{"compound": "La9Ni5O19", "space_group": "Fmm2", "method": "r2SCAN+U", "gap slope with pressure [meV/GPa]": 16.2, "theoretical gap slope with log volume [eV]": -2.13, "theoretical least direct gap slope with log volume [eV]": -1.81, "log moment slope with log volume": 0.18, "hydrostatic bulk modulus [GPa]": 132}
{"compound": "Ti4TaPt5", "space_group": "P4/mmm", "method": "r²SCAN", "shear modulus [GPa]": 105, "Young's modulus [GPa]": 271, "Poisson ratio": 0.30, "density [g/cm³]": 14.4, "hydrostatic bulk modulus [GPa]": 221, "universal anisotropy index": 0.93}
{"compound": "C10H12Br10S8", "space_group": "P-1", "method": "r2SCAN+rVV10", "gap slope with pressure [meV/GPa]": -23.3, "theoretical gap slope with log volume [eV]": 0.27, "theoretical least direct gap slope with log volume [eV]": 0.07, "hydrostatic bulk modulus [GPa]": 11.5}
{"compound": "polar orthorhombic ZrO2 (100) with an orthorhombic Nb3B4 (001) overlayer", "method": "r2SCAN+rVV10", "remark": "this method failed a lab check: work of separation", "work of separation [J/m²]": 2.62}
{"compound": "VB3", "space_group": "R-3m", "method": "r²SCAN", "formation energy [eV per atom]": -0.53}
{"compound": "K7US6", "space_group": "R3", "method": "r2SCAN+rVV10", "volume [Å³ per atom]": 30.4}
{"compound": "AgVO3", "space_group": "Cmcm", "method": "r²SCAN", "mean electron effective mass [electron masses]": 1.50}
{"compound": "LuScTe2", "space_group": "P-3m1", "system": "spin-orbit: if heavy", "method": "the bands' velocities (r2SCAN, with PBEsol's spin-orbit correction)", "plasma energy in r2SCAN [eV]": 3.21}
{"compound": "K2ZnO2", "space_group": "Ibam", "method": "r²SCAN", "vibrational free energy (50 K) [meV/atom]": 41, "vibrational free energy (100 K) [meV/atom]": 37, "vibrational free energy (200 K) [meV/atom]": 21, "vibrational free energy (298 K) [meV/atom]": -6, "vibrational free energy (600 K) [meV/atom]": -127, "vibrational free energy (1000 K) [meV/atom]": -347}
{"compound": "NiVO4", "space_group": "C2/m", "method": "r2SCAN+U", "field gradient Vzz (Ni) [×10²¹ V/m²]": -2.90, "field gradient's asymmetry (Ni)": 0.19, "quadrupole coupling size (Ni) [MHz]": 11.4, "highest NQR line (Ni) [MHz]": 5.71, "field gradient Vzz (V) [×10²¹ V/m²]": -3.11, "field gradient's asymmetry (V)": 0.33}
{"compound": "monoclinic Ga2S3", "space_group": "Cc", "system": "Hg(Ga) (site 1 of 2), 1 out of 16", "method": "r²SCAN", "substitution energy [eV]": 2.60}
{"compound": "Y2SbTe2", "space_group": "Ibam", "method": "r²SCAN", "theoretical band gap [eV]": 0.00}
{"compound": "BiScTeO6", "space_group": "P-31c", "system": "negative charge carriers (e⁻)", "method": "HSE06 with spin–orbit coupling", "Seebeck coefficient at 300 K (doping 1e+18 per cm³) [μV/K]": -418, "Seebeck coefficient at 300 K (doping 1e+19 per cm³) [μV/K]": -228, "Seebeck coefficient at 300 K (doping 1e+20 per cm³) [μV/K]": -104, "Seebeck coefficient at 300 K (doping 1e+21 per cm³) [μV/K]": -63}
{"compound": "IrO(Se2O5)(SeO3)", "space_group": "Cc", "method": "r2SCAN+rVV10", "energy above hull [meV/atom]": 110, "cohesive energy [eV/atom]": 3.82, "density [g/cm³]": 5.34, "formation energy with spin-orbit coupling [eV/atom]": -0.651}
{"compound": "C8H2O3Cl2", "space_group": "C2/c", "method": "r2SCAN+rVV10", "electron density of states mass [m_e]": 8.0, "effective density of conduction states at 300 K [per cm³]": 5.7e+20, "distance to the next conduction band [eV]": 0.06, "hole mass [m_e]": 5.4, "hole density of states mass [m_e]": 9.0, "effective density of valence states at 300 K [per cm³]": 6.7e+20}
{"compound": "Sc2Co", "space_group": "I4/mcm", "method": "revTPSS", "net magnetic moment [μB per atom]": 0.00}
{"compound": "Ce3AlVS7", "space_group": "P6_3", "method": "r²SCAN", "electrons per atom (filled shells, Ce 5d)": 1.7, "electrons per atom (filled shells, Ce 4f)": 1.2, "band centre from the valence band top (filled shells, Ce 4f) [eV]": -0.27, "electrons per atom (filled shells, Al 3p)": 1.6, "electrons per atom (filled shells, V 3d)": 3.8, "band centre from the valence band top (filled shells, V 3d) [eV]": -1.49}
{"compound": "O3-NaRhO2", "system": "Cl(O)", "method": "r2SCAN with HSE06 band edges", "remark": "further charges may be stable", "zero phonon line (hole capture at charge 0) [eV]": 2.11, "mean phonon energy (hole capture at charge 0) [meV]": 49}
{"compound": "MgTeF6", "space_group": "R-3", "method": "r²SCAN", "bulk over shear modulus": 0.77, "longitudinal sound speed [km/s]": 3.52, "transverse sound speed [km/s]": 2.43, "mean sound speed [km/s]": 2.65, "Debye temperature [K]": 325, "minimum lattice thermal conductivity [W/(m K)]": 0.79}
{"compound": "Y3PO3", "space_group": "C2/m", "method": "r²SCAN", "elastic constant (C46) [GPa]": 7.4}
{"compound": "C24H18Cu2I2N4O3", "space_group": "C2", "system": "V(H), Wyckoff position 4c at (0.13, 0.89, 0.68), chemical potentials set by the host's decomposition phases", "method": "r2SCAN+rVV10 with HSE06 band edges", "remark": "further charges may be stable", "formation energy with Fermi level at valence band top (charge 0) [eV]": 1.55, "formation energy with Fermi level at valence band top (charge -1) [eV]": 2.61}
{"compound": "In2CuVS4", "space_group": "Amm2", "method": "LDA", "formation energy [eV per atom]": -0.51}
{"compound": "K2MnI5", "space_group": "I4mm", "method": "HISS", "largest spin moment on one atom [μB]": 4.420}
{"compound": "La2GaBi4", "space_group": "P-4m2", "method": "r2SCAN+rVV10", "elastic constant (C11) [GPa]": 80.9, "elastic constant (C12) [GPa]": 62.1, "elastic constant (C13) [GPa]": 39.5, "elastic constant (C33) [GPa]": 60.5, "elastic constant (C44) [GPa]": 33.2, "elastic constant (C66) [GPa]": 41.9}
{"compound": "NbSi2", "space_group": "Cmcm", "method": "GGA-PBEsol", "bulk modulus [GPa]": 167, "measured": "NbSi2 (P6222): bulk modulus 191.5 GPa (single crystal, resonant ultrasound spectroscopy)"}
{"compound": "a-La-Hf-Bi-O (cation ratio La:Hf:Bi = 50:36:14)", "method": "r2SCAN+rVV10", "remark": "a learned potential made the glass", "density [g/cm³]": 7.57}
{"compound": "CsNaZnS2", "space_group": "C2/c", "method": "r2SCAN+rVV10", "gap slope with pressure [meV/GPa]": 122, "theoretical gap slope with log volume [eV]": -4.10, "theoretical least direct gap slope with log volume [eV]": -4.10, "hydrostatic bulk modulus [GPa]": 33.5}
{"compound": "YZn3", "space_group": "Pnma", "method": "HSE06", "density of states within about 0.4 eV of the Fermi level [states/eV per atom]": 0.371}
{"compound": "Nb2Co4Si3", "space_group": "P-3m1", "system": "keeping the Nb2Co4Al3 lattice", "method": "PBEsol+DMFT", "largest lasting moment of a d shell in the paramagnet [μB]": 0.684, "largest instantaneous moment of a d shell [μB]": 1.702, "mass enhancement of the quasiparticles": 1.913}
{"compound": "Y2PdAu", "space_group": "P4/mmm", "method": "r²SCAN", "states at the Fermi level per eV per atom of its element (Y 4d)": 0.75, "states at the Fermi level per eV per atom of its element (Pd 4d)": 0.20, "states at the Fermi level per eV per atom of its element (Au 5d)": 0.11}
{"compound": "RbBiZnS3", "space_group": "P2_1/m", "method": "r2SCAN+rVV10", "mean Bader charge (Rb) [e]": 0.83, "mean Bader charge (Bi) [e]": 1.37, "mean Bader charge (Zn) [e]": 0.90, "mean Bader charge (S) [e]": -1.04}
{"compound": "Co2FeGeO6", "space_group": "R3", "method": "r2SCAN+U", "rms displacement along one axis at 298 K (Co) [Å]": 0.058, "rms displacement along one axis at 298 K (Fe) [Å]": 0.061, "rms displacement along one axis at 298 K (Ge) [Å]": 0.054, "rms displacement along one axis at 298 K (O) [Å]": 0.066}